First-principles data

Calculations on BaSr3Pt5 [P-62m] with DFT-r2SCAN yield a ρ_calc of 10.22 g cm⁻³, an energy above the lowest-energy combination of other phases of 217 meV atom⁻¹, a cohesive energy (E_coh) of 4.69 eV per atom and an electronic density of states at the Fermi level N(E_F) of 0.37 per eV per atom. With DFT-r2SCAN, we obtain for MgHgZnSe3 [P3m1] (-1% biaxial strain in the (11-20) plane) a mean atomic volume of 25.8 Å³ per atom. With MS-B86bl, we obtain for NaCl-type SnTe a mean atomic volume of 31.9 Å³ per atom. As measured, SnTe (Fm-3m) has a volume of 31.55 Å³/atom (diffraction). With DFT-HSE06, we obtain for the monoclinic Cu2TeS3 (010) surface [Cc] (outermost layer CuS, subsurface S, from the bulk band edges) a surface ionization potential of 5.24 eV. Calculations on tetragonal Ni9AlSn2 [P4/mmm] with DFT-r2SCAN yield a shear modulus G of 89.4 GPa, a Young's modulus E of 232 GPa, a transverse contraction ratio of 0.30, a ρ_calc of 9.12 g cm⁻³, a B of 190 GPa and a universal anisotropic index of 0.63. Calculations on Ti2FeSb [P21/m] with DFT-r2SCAN yield a per-atom electron population of the occupied Ti(3d) states of 3.0, an occupied Ti 3d band center relative to the Fermi level of -1.73 eV, a per-atom electron population of the occupied Fe(3d) states of 6.8, an occupied Fe 3d band center relative to the Fermi level of -2.39 eV, a per-atom electron population of the occupied Sb(5s) states of 1.5 and an occupied Sb 5s band center relative to the Fermi level of -10.75 eV. With DFT-r2SCAN, we obtain for Hf3O [P6322] a CIELAB lightness of 74, a colour parameter a* of 2, a b* value of -4 and a C* (CIELAB color) of 4. With r²SCAN+rVV10, we obtain for Ca2AsI(10-14) on NaF(100) an ideal work of separation (W_sep) of 0.49 J m-2, a shortest interatomic distance across the interface of 2.33 Å and an interface dipole potential step ΔV of 1.76 eV. With r²SCAN shifted to the HSE06 gap with spin–orbit coupling, we obtain for trigonal SrIrIO6 [P312] a refractive index for 589 nm light polarised normal to the c axis of 3.31 and a n_c(589 nm) of 1.99. Calculations on orthorhombic Ca2Zn2Si3 [Cmcm] with DFT-r2SCAN yield an E_form of -0.40 eV per atom. Calculations on trigonal NaCaInF6 [P3] with DFT-r2SCAN yield a m_e* of 0.59 m₀. Calculations on cubic LaYCuZn [F-43m] with DFT-PBEsol yield a lowest optical phonon frequency at Γ (imaginary shown as negative) of 75.63 cm⁻¹. With DFT-r2SCAN, we obtain for monoclinic Au5Bi2 [C2/m] an intraband plasma frequency of 3.86 eV, a √⟨v_F²⟩ of 6.08 ×10⁵ m/s, a product of resistivity and mean free path of 21.5 ×10⁻¹⁶ Ω m², a minimum unscreened plasma frequency of 3.16 eV, a plasma frequency along the direction where it is highest of 4.20 eV and a product of resistivity and electron mean free path along the most favourable axis of 18.5 ×10⁻¹⁶ Ω m². With DFT-r2SCAN, we obtain for orthorhombic FeMg2 [Cmcm] a net magnetization of 0.84 μB per atom. With DFT-r2SCAN, we obtain for orthorhombic LaRhZn [Pnma] an elastic constant C44 of 26.9 GPa, an elastic constant C55 of 30.8 GPa and an elastic constant C66 of 40.0 GPa. With DFT-r2SCAN, we obtain for monoclinic Ti2FeGe2 [C2/m] a main component V_zz of the EFG tensor at Fe of 2.76 ×10²¹ V/m² and a η of the EFG at Fe of 0.47. With DFT-r2SCAN, we obtain for rhombohedral Rb6OsF12 [R-3] a ΔE_hull of 89 meV atom⁻¹, a cohesive energy (E_coh) of 3.70 eV per atom, a ρ_calc of 3.34 g cm⁻³ and a heat of formation with spin-orbit effects included of -2.480 eV per atom. Calculations on B40Mo34W16Si10 glass with DFT-r2SCAN (remark: a learned potential made the glass) yield a density d of 9.81 g cm⁻³. Calculations on tetragonal AgGaSeS [P-4m2] (2 + 2 superlattice) with DFT-HSE06 yield a K_0 of 60 GPa. Calculations on cubic GeC2P4 [Pn-3m] with DFT-r2SCAN yield an electronic DOS in a window of about ±0.4 eV centered on the Fermi energy of 0.902 states/eV per atom. With DFT-HSE06, we obtain for the F(O)-Na(Sn) complex in alpha-SnO a total magnetisation (charge state 0) of 0 Bohr magnetons. With r²SCAN+rVV10, we obtain for TiSb2(112) on BaNiO3(10-10) a shortest interatomic distance across the interface of 1.79 Å and an interface dipole potential step ΔV of 1.38 eV. With DFT-r2SCAN, we obtain for Pd2Bi2Te [Cmc21] a CIELAB lightness of 84, a colour parameter a* of 1, a b* value of 3 and a C* (CIELAB color) of 3. Calculations on orthorhombic CoMnTe [Cmcm] with r²SCAN+rVV10 yield a calculated E_gap with SO coupling of 0.00 eV. Calculations on trigonal Hf2S2SeTe [P3m1] with rVV10 yield a C33 of 42.95 GPa, a C44 of 10.13 GPa and a Poisson's ratio (Hill) of 0.241. Calculations on cubic Na4Br3Cl [Pm-3m] with DFT-r2SCAN yield a ρ_calc of 3.044 g cm⁻³, an average nearest-neighbor distance of 2.925 Å, a lattice parameter a of 5.851 Å, a Br–neighbour distance averaged over the 6 closest atoms of 2.925 Å and a Cl–neighbour distance averaged over the 6 closest atoms of 2.925 Å. Calculations on Ca3Pt3In [Cmcm] with DFT-r2SCAN yield a N(E_F) including spin-orbit coupling of 0.37 per eV per atom. Calculations on triclinic C14H12N2O8 [P-1] with r²SCAN+rVV10 yield an electron effective mass along a direction 3° from [100] of 4.5 m₀ and a m_e* (5° from [001]) of 9.5 m₀. Calculations on Ba on K's site in KNa2P3O9 [P-1] (in the growth that favours it most) with r²SCAN with HSE06 band edges (remark: further charges may be stable) yield a charge-state +1 formation energy (E_F at the VB maximum) of -3.09 eV. With DFT-r2SCAN, we obtain for tetragonal SrMgGe [P4/nmm] a CIELAB lightness of 77, a colour parameter a* of -4, a b* value of -4 and a C* (CIELAB color) of 5. Calculations on 6H-SiC(0001) covered by NbPd3 with DFT-r2SCAN yield an interfacial energy of 1.39 J m-2. Calculations on rhombohedral KAl7Si2F30 [R-3] with DFT-HSE06 yield a calculated smallest direct band-gap energy E_g,dir of 9.47 eV.